First-principles data

crystal  symmetry  system  experimental value  method  remark  result
Sc2HfN2  R-3m  -  -  GGA-PBEsol  -  net magnetic moment 0.00 μB per atom
BaGd2CuO5  Pnma  -  volume 14.16 Å³/atom (diffraction)  BLYP  -  volume 15.1 Å³ per atom
orthorhombic La₃PdAu₂Hg₂In  No. 38  -  -  r²SCAN  -  quadrupole coupling size (In) 61.8 MHz; highest NQR line (In) 10.2 MHz
tetragonal FrK₂CrO₄  No. 121  -  -  r2SCAN+SOC  -  spin magnetisation 0.07 T
stannite-type Cu₂HgSnS₄  -  -2% strain applied along the [110] axis  -  r²SCAN  -  lowest optical phonon at the zone centre (negative if imaginary) 43.35 cm⁻¹
amorphous Sb₅Te₅₉Se₃₆ (at.%)  -  -  -  r2SCAN with HSE06's shift  a learned potential made the glass  refractive index at 1550 nm 4.373
hexagonal Cs₃B₆H₁₂Se₄Br  No. 186  evaluated at temperature T = 300 K  -  r²SCAN  -  median speed (heat carriers) 1.3 km/s
orthorhombic Rb₄PbP₂S₈  No. 72  -  -  r2SCAN+rVV10  -  energy above hull 0.0 meV/atom; cohesive energy 3.58 eV/atom; density 3.54 g/cm³; formation energy with spin-orbit coupling -1.024 eV/atom
SiO2  C2  -  SiO2 (tridymite): formation enthalpy -217.1 kcal/mol  r2SCAN+rVV10  -  formation energy -3.03 eV per atom
orthorhombic LiHgI  No. 63  -  -  r2SCAN+SOC  -  r2SCAN gap with the coupling 1.49 eV
orthorhombic C₃H₁₀CdCl₂O₂S  No. 33  -  -  HSE  -  calculated band gap 5.68 eV
YBiS3  P21/m  -  -  r2SCAN+SOC  -  undoped conductivity over relaxation time (best conducting, 900 K) 0.0010 ×10¹⁸ per Ω m s; undoped conductivity over relaxation time (second, 900 K) 0.00080 ×10¹⁸ per Ω m s; undoped conductivity over relaxation time (third, 900 K) 0.00026 ×10¹⁸ per Ω m s